MnZnCsCl₅ (C2/c, no. 15); r2SCAN+U+rVV10 shifted to the HSE06 gap; refractive index at 589 nm in a direction 3° from the a axis: 1.74; index of refraction along b at a wavelength of 589 nm: 1.75; index of refraction at 589 nm almost perpendicular to the ab-plane: 1.76
MgMn3CrO8 (Cm); r2SCAN+U; magnetic moment: 0.0 μB/atom
SrAg₄Sb₂ (R3̄m, no. 166); PET-OMat-S (machine-learned potential); softest optical mode frequency at q = 0 (negative if unstable): 43.91 1/cm
SnPtHf₆ (P3̄, no. 147), +4.5% (0001) biaxial strain; TM; DOS near E_F (about ±0.4 eV): 0.898 states/eV per atom
HgNd₂O₄ (C2/m, no. 12), for T = 300 K; r²SCAN; lattice thermal conductivity along the a axis: 6.5 W m⁻¹ K⁻¹; b-direction phonon thermal conductivity k_ph: 6.0 W m⁻¹ K⁻¹; phonon thermal conductivity parallel to c: 6.5 W m⁻¹ K⁻¹
GaCsCl₃ (Pm3̄m, no. 221), starting from the Pm-3m structure; r2SCAN+D3(BJ); DOS near E_F (about ±0.2 eV): 0.166 states/eV per atom
CaPdZnAl (R3m); r²SCAN; unscreened Drude ħω_p: 5.99 eV; minimum Drude plasma frequency over polarization directions: 3.46 eV; lowest-energy plasmon: 3.26 eV; optical transparency window width ΔE above the plasmon: 0.00 eV; −ε_1/ε_2 at 633 nm: 1.4; solar absorptance at zero transmittance: 32 %
Au₂LaAs₂ (I4/mmm, no. 139); r²SCAN; imaginary dielectric function ε_2 (interband only) at 0.5 eV: 43; imaginary dielectric function ε_2 (interband only) at 0.75 eV: 31; imaginary dielectric function ε_2 (interband only) at 1 eV: 20; imaginary dielectric function ε_2 (interband only) at 1.25 eV: 13; imaginary dielectric function ε_2 (interband only) at 1.5 eV: 11; imaginary dielectric function ε_2 (interband only) at 2 eV: 17
Mg3Pd20Si6 (Fm-3m); r²SCAN; density of states at the Fermi energy: 0.36 per eV per atom
gray tin (Sn), -0.5% (110) biaxial strain; mBEEF; DOS near E_F (about ±0.2 eV): 0.043 states/eV per atom; strain energy E_s: 0.775 meV/atom; mean in-plane stress (negative in compression): -0.485 GPa
rock-salt RbH (Fm-3m); optB86b-vdW; calculated energy band gap: 2.9 eV [observed: band gap = 4.91 eV (powder, optical transmission)]
AlGa₃NAs₃ (Cm, no. 8); MACE-MPA-0 (machine-learned potential); cell volume per atom: 20 A^3/atom